Computed values

When delta-AuSn (P63/mmc) (+0.8% biaxial strain in the (11-20) plane) is calculated with PW91, the volume is 24.1 Å³ per atom. In the lab, unstrained AuSn (P63/mmc) shows a volume of 22.35 Å³/atom (diffraction).